First-principles data

crystal  symmetry  system  method  remark  result  experimental value
Ca2PdIn3  Pmm2  -  r²SCAN  -  energy width ΔE of the hyperbolic window 0.00 eV; mean imaginary part of the interband dielectric function from 800 to 2500 nm 21  -
CaB₅O₈(OH)·H₂O  P2₁/c, No. 14  Si(B) center, 4e site at (0.32, 0.05, 0.65), most favorable growth conditions for the defect  r2SCAN+rVV10 with HSE06 band edges  -  defect formation energy at the valence band maximum (q = +1) -1.79 eV; defect formation energy at the valence band maximum (q = -1) 7.50 eV  -
Tl2Pb3NpSe6  C2/m  -  r2SCAN+rVV10  -  convex hull distance ΔE_hull 18 meV/atom; energy of cohesion 3.78 eV atom⁻¹; theoretical density 8.13 g cm⁻³  -
Zr₄C₃O  Cmmm, No. 65  -  r²SCAN  -  bulk modulus B0 227 GPa  -
β-Ga₂O₃  C2/m, No. 12  C(O)–Ca(Ga) pair  PBE0  the host may rearrange around C_O–Ca_Ga(+1)  (0/+) donor level above the valence band 3.34 eV  -
Sr₂Li₂MgO₂Se₂  I4/mmm, No. 139  -  r²SCAN  -  CBM effective mass 0.43 m0  -
Ga2Al5  R-3m  -  r²SCAN  -  Fermi-level density of states 0.39 per eV per atom  -
β-MgAgSb  -  -  HSE  -  theoretical energy gap 0.00 eV  MgAgSb (I-4c2): band gap 0.16 eV (estimate from experiment)
intermetallic Ta₂Mo (001) surface  P4/nmm, No. 129  film thickness 9.8 Å  DFT-LDA  -  theoretical energy gap 0.00 eV  -
In₃Ga₃N₃PAs₂  P1, No. 1  -  r²SCAN  -  near-Fermi-level density of states (DOS, window half-width ≈ 0.4 eV) 0.141 states/eV per atom; In₆N₃PAs₂–Ga₆N₃PAs₂ mixing energy (P31m endmembers as reference) 62.64 meV/atom  -
intermetallic In₄Bi  P3̄m1, No. 164  -  r²SCAN  doubtful: differences from other cells or methods may come from unequal k-meshes, smearings or other settings  lattice parameter along the a axis 3.468 Å; c lattice constant 13.39 Å; theoretical density 7.958 g cm⁻³; mean NN distance 3.314 Å; mean Bi–neighbor distance (12 nearest neighbors) 3.449 Å  -
scandium cobalt germanide ScCo₃Ge₂  C2/m, No. 12  -  r²SCAN  -  number of electrons in occupied 4p states per Ge atom 3.2; centre of gravity of the occupied Ge 4p states with respect to the Fermi energy -3.77 eV  -
lanthanum platinum selenide La₂PtSe  R3̄m, No. 166  -  GGA-PBEsol  -  near-Fermi-level density of states (DOS, window half-width ≈ 0.4 eV) 0.709 states/eV per atom  -
silver phosphide Ag₂P₇  C2/m, No. 12  -  r2SCAN shifted to the HSE06 gap  -  theoretical absorption threshold measured from the band-gap energy 0.29 eV; absorption threshold for vertical transitions at α = 10 μm⁻¹ 2.17 eV; α at 589 nm (direct transitions only) 7.0 per μm; maximum theoretical PV efficiency for a 0.5-micrometer-thick absorber (direct absorption only) 21.4 %  -
SrCa₂GeN  P4/mmm, No. 123  -  r²SCAN  -  electric field gradient (EFG) Vzz at nitrogen nuclei 0.37 ×10²¹ V/m²; EFG asymmetry (N) 0.00; modulus of the nitrogen nuclear quadrupole coupling e²Qq/h 0.185 MHz; highest ν_NQR(N) 0.139 MHz  -
PbGaTeO₆  P3̄1c, No. 163  -  r²SCAN  -  free-carrier plasma energy without interband screening 2.71 eV; smallest principal value of unscreened ħω_p 2.43 eV; lowest-energy plasmon 1.32 eV; threshold photon energy ħω_ib for interband absorption 1.64 eV; photon-energy span of the clear window above the plasmon 0.32 eV; opaque-surface solar absorptance α_sol 74 %  -